Computed values

According to GGA-PBEsol, cubic Sr$_{2}$HfAlO$_{6}$ (Fm$\bar{3}$m) has a lowest optical phonon frequency at Γ (imaginary shown as negative) of 69.71 cm^-1, a coefficient of linear expansion at 300 K averaged over the three principal axes of 8.062 ×10⁻⁶ K⁻¹, a macroscopic Grüneisen parameter at 300 K of 1.455, a C$_{p}$ at 300 K of 206.5 J/(mol K) and a S(298.15 K) of 231.1 J/(mol K).
At the PET-OMAD-S (machine-learned potential) level, HT-TiPtGe shows a lowest optical phonon frequency at Γ (imaginary shown as negative) of 62.96 cm^-1, a coefficient of linear expansion at 300 K averaged over the three principal axes of 9.935 ×10⁻⁶ K⁻¹, a macroscopic Grüneisen parameter at 300 K of 2.042, a C$_{p}$ at 300 K of 71.34 J/(mol K) and a S(298.15 K) of 98.37 J/(mol K).
At the PET-OMAD-S (machine-learned potential) level, trigonal ordered Ga$_{0.5}$Al$_{0.5}$As (P3m1) shows a lowest optical phonon frequency at Γ (imaginary shown as negative) of 56.34 cm^-1, a coefficient of linear expansion at 300 K averaged over the three principal axes of 2.571 ×10⁻⁶ K⁻¹, an α$_{⊥c}$(300 K) of 3.515 ×10⁻⁶ K⁻¹, a CTE ∥ c at 300 K of 0.684 ×10⁻⁶ K⁻¹, a macroscopic Grüneisen parameter at 300 K of 0.313 and a C$_{p}$ at 300 K of 45.56 J/(mol K).
According to PET-OMAD-S (machine-learned potential), AuSbO4 (C2/c) has a lowest optical phonon frequency at Γ (imaginary shown as negative) of 88.86 cm^-1, a coefficient of linear expansion at 300 K averaged over the three principal axes of 8.719 ×10⁻⁶ K⁻¹, a macroscopic Grüneisen parameter at 300 K of 0.482, a C$_{p}$ at 300 K of 113.70 J/(mol K) and a S(298.15 K) of 126.60 J/(mol K).
At the GGA-PBEsol level, hexagonal lanthanum fluorosulfide (LaSF) (P$\bar{6}$m2) shows a lowest optical phonon frequency at Γ (imaginary shown as negative) of 137.4 cm^-1, a coefficient of linear expansion at 300 K averaged over the three principal axes of 11.45 ×10⁻⁶ K⁻¹, an α$_{⊥c}$(300 K) of 9.250 ×10⁻⁶ K⁻¹, a CTE ∥ c at 300 K of 15.85 ×10⁻⁶ K⁻¹, a macroscopic Grüneisen parameter at 300 K of 1.622 and a C$_{p}$ at 300 K of 69.33 J/(mol K).
According to PET-OMAD-S (machine-learned potential), orthorhombic B$_{5}$N$_{3}$As$_{2}$ (Imm2) has a lowest optical phonon frequency at Γ (imaginary shown as negative) of 178.0 cm^-1, a coefficient of linear expansion at 300 K averaged over the three principal axes of 4.834 ×10⁻⁶ K⁻¹, a macroscopic Grüneisen parameter at 300 K of 1.211, a C$_{p}$ at 300 K of 135.2 J/(mol K) and a S(298.15 K) of 93.07 J/(mol K).
At the GGA-PBEsol level, cubic NbCoCuAl (F$\bar{4}$3m) shows a lowest optical phonon frequency at Γ (imaginary shown as negative) of 142.0 cm^-1, a coefficient of linear expansion at 300 K averaged over the three principal axes of 9.655 ×10⁻⁶ K⁻¹, a macroscopic Grüneisen parameter at 300 K of 1.937, a C$_{p}$ at 300 K of 93.28 J/(mol K) and a S(298.15 K) of 121.72 J/(mol K).
According to PET-OMAD-S (machine-learned potential), cubic Mg$_{2}$NiAu (Fm$\bar{3}$m) has a lowest optical phonon frequency at Γ (imaginary shown as negative) of 94.38 cm^-1, a coefficient of linear expansion at 300 K averaged over the three principal axes of 19.41 ×10⁻⁶ K⁻¹, a macroscopic Grüneisen parameter at 300 K of 2.154, a C$_{p}$ at 300 K of 96.20 J/(mol K) and a S(298.15 K) of 140.36 J/(mol K).
According to GGA-PBEsol, orthorhombic In$_{2}$Ga$_{2}$P$_{3}$As (Cmm2) has a lowest optical phonon frequency at Γ (imaginary shown as negative) of 60.77 cm^-1, a C$_{p}$ at 300 K of 181.44 J/(mol K) and a S(298.15 K) of 250.40 J/(mol K).
At the GGA-PBEsol level, CaPd5 (P6/mmm) shows a lowest optical phonon frequency at Γ (imaginary shown as negative) of 53.30 cm^-1, a coefficient of linear expansion at 300 K averaged over the three principal axes of 10.03 ×10⁻⁶ K⁻¹, a macroscopic Grüneisen parameter at 300 K of 1.772, a C$_{p}$ at 300 K of 148.92 J/(mol K) and a S(298.15 K) of 230.34 J/(mol K).
According to GGA-PBEsol, cubic ScZrRu$_{2}$ (Fm$\bar{3}$m) has a lowest optical phonon frequency at Γ (imaginary shown as negative) of 181.4 cm^-1, a coefficient of linear expansion at 300 K averaged over the three principal axes of 7.273 ×10⁻⁶ K⁻¹, a macroscopic Grüneisen parameter at 300 K of 1.665, a C$_{p}$ at 300 K of 95.40 J/(mol K) and a S(298.15 K) of 121.32 J/(mol K).
According to GGA-PBEsol, InPSSe3 (P1) has a lowest optical phonon frequency at Γ (imaginary shown as negative) of 49.95 cm^-1, a relative permittivity ε$_{r}$ (electronic contribution, averaged over directions) of 7.591, a coefficient of linear expansion at 300 K averaged over the three principal axes of 15.78 ×10⁻⁶ K⁻¹, a macroscopic Grüneisen parameter at 300 K of 0.664, a C$_{p}$ at 300 K of 137.70 J/(mol K) and a S(298.15 K) of 219.54 J/(mol K).
According to GGA-PBEsol, chalcopyrite CuBSe2 (I-42d) has a lowest optical phonon frequency at Γ (imaginary shown as negative) of 73.00 cm^-1, a coefficient of linear expansion at 300 K averaged over the three principal axes of 7.899 ×10⁻⁶ K⁻¹, a macroscopic Grüneisen parameter at 300 K of 1.129, a C$_{p}$ at 300 K of 85.44 J/(mol K) and a S(298.15 K) of 108.08 J/(mol K).
At the PET-OMAD-S (machine-learned potential) level, orthorhombic TaTiC$_{2}$ (Pmmn) shows a lowest optical phonon frequency at Γ (imaginary shown as negative) of 125.8 cm^-1, a coefficient of linear expansion at 300 K averaged over the three principal axes of 6.488 ×10⁻⁶ K⁻¹, a macroscopic Grüneisen parameter at 300 K of 1.825, a C$_{p}$ at 300 K of 71.80 J/(mol K) and a S(298.15 K) of 67.00 J/(mol K).
At the PET-OMAD-S (machine-learned potential) level, orthorhombic ordered Si$_{0.5}$Ge$_{0.5}$ (Pnnm) shows a lowest optical phonon frequency at Γ (imaginary shown as negative) of 68.52 cm^-1, a coefficient of linear expansion at 300 K averaged over the three principal axes of 4.335 ×10⁻⁶ K⁻¹, a macroscopic Grüneisen parameter at 300 K of 0.588, a C$_{p}$ at 300 K of 21.68 J/(mol K) and a S(298.15 K) of 26.34 J/(mol K).
According to PET-OMAD-S (machine-learned potential), tetragonal Cu$_{2}$CdSiS$_{4}$ (I$\bar{4}$2m) has a lowest optical phonon frequency at Γ (imaginary shown as negative) of 61.02 cm^-1, a coefficient of linear expansion at 300 K averaged over the three principal axes of 6.405 ×10⁻⁶ K⁻¹, a macroscopic Grüneisen parameter at 300 K of 0.799, a C$_{p}$ at 300 K of 177.36 J/(mol K) and a S(298.15 K) of 241.20 J/(mol K).
At the GGA-PBEsol level, alpha-cadmium sulfate (CdSO4) (under 4 GPa) shows a lowest optical phonon frequency at Γ (imaginary shown as negative) of 61.48 cm^-1, a coefficient of linear expansion at 300 K averaged over the three principal axes of 9.977 ×10⁻⁶ K⁻¹, a macroscopic Grüneisen parameter at 300 K of 1.146, a C$_{p}$ at 300 K of 101.58 J/(mol K) and a S(298.15 K) of 121.68 J/(mol K). Experiment gives CdSO4 (orthorhombic, Pmn21) at ambient pressure a heat capacity of 99.6 J/(mol K) and a standard entropy of 123 J/(mol K) (298 K).
At the r2SCAN meta-GGA level, monoclinic ordered GaP$_{0.5}$As$_{0.5}$ (P2$_{1}$/m) shows a lowest optical phonon frequency at Γ (imaginary shown as negative) of 62.09 cm^-1, a coefficient of linear expansion at 300 K averaged over the three principal axes of 6.616 ×10⁻⁶ K⁻¹, a macroscopic Grüneisen parameter at 300 K of 0.847, a C$_{p}$ at 300 K of 45.28 J/(mol K) and a S(298.15 K) of 57.82 J/(mol K). In the lab, GaP0.5As0.5 (alloy, F-43m) shows a linear thermal expansion coefficient of 5.91 10⁻⁶/K (lattice constant measurements).
According to PET-OMAD-S (machine-learned potential), monoclinic zirconium ditelluride (ZrTe2) (C2/m) has a lowest optical phonon frequency at Γ (imaginary shown as negative) of 46.82 cm^-1, a coefficient of linear expansion at 300 K averaged over the three principal axes of 17.44 ×10⁻⁶ K⁻¹, a macroscopic Grüneisen parameter at 300 K of 1.463, a C$_{p}$ at 300 K of 74.22 J/(mol K) and a S(298.15 K) of 128.22 J/(mol K). As measured, ZrTe2 (P-3m1) has a heat capacity of 74.1 J/(mol K) (298.15 K, low-temperature calorimetry) and a standard entropy of 124.2 J/(mol K) (298.15 K, low-temperature calorimetry).
At the PET-OMAD-S (machine-learned potential) level, ZrCu2In (Fm-3m) (at 4 GPa) shows a lowest optical phonon frequency at Γ (imaginary shown as negative) of 140.8 cm^-1, a coefficient of linear expansion at 300 K averaged over the three principal axes of 12.56 ×10⁻⁶ K⁻¹, a macroscopic Grüneisen parameter at 300 K of 2.035, a C$_{p}$ at 300 K of 97.64 J/(mol K) and a S(298.15 K) of 144.64 J/(mol K).
At the r2SCAN meta-GGA level, cubic HfNiCuIn (F$\bar{4}$3m) shows a lowest optical phonon frequency at Γ (imaginary shown as negative) of 132.6 cm^-1, a coefficient of linear expansion at 300 K averaged over the three principal axes of 11.72 ×10⁻⁶ K⁻¹, a macroscopic Grüneisen parameter at 300 K of 2.033, a C$_{p}$ at 300 K of 99.20 J/(mol K) and a S(298.15 K) of 151.92 J/(mol K).
At the GGA-PBEsol level, orthorhombic CaCl2 (Pnnm) shows a lowest optical phonon frequency at Γ (imaginary shown as negative) of 40.30 cm^-1, a coefficient of linear expansion at 300 K averaged over the three principal axes of 24.38 ×10⁻⁶ K⁻¹, a macroscopic Grüneisen parameter at 300 K of 1.090, a C$_{p}$ at 300 K of 72.57 J/(mol K) and a S(298.15 K) of 111.66 J/(mol K). Experiment gives CaCl2 (Pnnm) a linear thermal expansion coefficient of 22.3 10⁻⁶/K (300 to 463 K), a heat capacity of 72.9 J/(mol K) (298.15 K, evaluated compilation) and a standard entropy of 104.6 J/(mol K) (hydrophilite, 298.15 K).
According to GGA-PBEsol, tetragonal LuNiSiN (P4/nmm) has a lowest optical phonon frequency at Γ (imaginary shown as negative) of 99.17 cm^-1, a coefficient of linear expansion at 300 K averaged over the three principal axes of 8.842 ×10⁻⁶ K⁻¹, a macroscopic Grüneisen parameter at 300 K of 1.643, a C$_{p}$ at 300 K of 84.04 J/(mol K) and a S(298.15 K) of 95.20 J/(mol K).
At the r2SCAN meta-GGA level, hexagonal SrAl$_{2}$P$_{2}$ (P6$_{3}$/mmc) shows a lowest optical phonon frequency at Γ (imaginary shown as negative) of 57.23 cm^-1, a coefficient of linear expansion at 300 K averaged over the three principal axes of 8.014 ×10⁻⁶ K⁻¹, an α$_{⊥c}$(300 K) of 7.074 ×10⁻⁶ K⁻¹, a CTE ∥ c at 300 K of 9.895 ×10⁻⁶ K⁻¹, a macroscopic Grüneisen parameter at 300 K of 1.041 and a C$_{p}$ at 300 K of 110.90 J/(mol K).